r2SCAN with HSE06 band edges predicts that Ce on the Zn site ($\mathrm{Ce_{Zn}}$) in Zn$_3$Mo$_2$O$_9$ (space group P2$_1$/m) (at (0, 0, 0) on Wyckoff site 2a, growth optimized to form this defect) has a formation energy with Fermi level in mid gap of 1.27 eV.

r2SCAN+rVV10 predicts that BiSiTe$_3$ (space group P-31m) (300 K) has a frequency below which heat is carried in 100 nm grains (50%) of 31 cm-1 and a frequency below which heat is carried in 100 nm grains (90%) of 83 cm-1.

r²SCAN predicts that La3Au9In2 (space group Immm) has a shear modulus of 16.3 GPa, a Young's modulus of 46.4 GPa, a Poisson ratio of 0.42, a density of 12.8 g/cm³, a hydrostatic bulk modulus of 98.7 GPa and a universal anisotropy index of 2.2.

PBEsol predicts that Hf2TiMoN4 (space group P2/m) has a lowest optical phonon at the zone centre (negative if imaginary) of -146.8 cm⁻¹.

r2SCAN+rVV10 predicts that LiBaInBr$_4$ (space group P2$_1$/m) has a nearest neighbours (Li–Br) of 2.45 Å, a nearest neighbours (Ba–Br) of 3.21 Å and a nearest neighbours (In–Br) of 3.25 Å.

r²SCAN gives TiP-type ZrAs a highest phonon frequency of 265 cm-1, a mean phonon frequency of 175 cm-1, a Debye temperature of the mean phonon frequency of 336 K, a widest phonon gap of 17 cm-1, a zero point energy of 32.6 meV/atom and an isochoric specific heat at 298 K of 0.281 J/(g K).

r2SCAN+U gives Cs$_2$VF$_5$ (space group Pnma) a bulk modulus of 32 GPa.

r2SCAN with spin–orbit coupling gives n-type carriers in Na$_3$P$_3$O$_6$N$_3$H$_3$·H$_2$O (space group C2) a Seebeck coefficient at 600 K (doping 1e+18 per cm³) of -501 μV/K, a Seebeck coefficient at 600 K (doping 1e+19 per cm³) of -305 μV/K and a Seebeck coefficient at 600 K (doping 1e+20 per cm³) of -130 μV/K.

r2SCAN+U predicts that Ba$_3$NpZr$_2$O$_9$ (space group P-3m1) has a nearest neighbours (Zr–O) of 2.09 Å, a nearest neighbours (Np–O) of 2.22 Å and a nearest neighbours (Ba–O) of 2.99 Å.

r²SCAN predicts that Y$_3$In$_2$Al (space group P4/mmm) has a field gradient Vzz (In) of -0.45 ×10²¹ V/m², a field gradient's asymmetry (In) of 0.00, a quadrupole coupling size (In) of 8.38 MHz, a highest NQR line (In) of 1.40 MHz and a field gradient Vzz (Al) of 0.01 ×10²¹ V/m².

r2SCAN+rVV10 predicts that Zr2Hg3In3 (space group Pmmm) has a density of 11.06 g/cm³, an energy above competing phases of -10 meV/atom, a cohesive energy of 3.09 eV/atom and a states at Fermi level of 0.28 per eV per atom.

When C4H4N8O2 (P21/c) at ambient pressure is measured, the volume is 10.03 Å³/atom (153 K, diffraction). r2SCAN+D3(BJ) gives C$_4$H$_4$N$_8$O$_2$ (space group P2$_1$/c) (pressure: 3 GPa) a volume of 9 Å³/atom.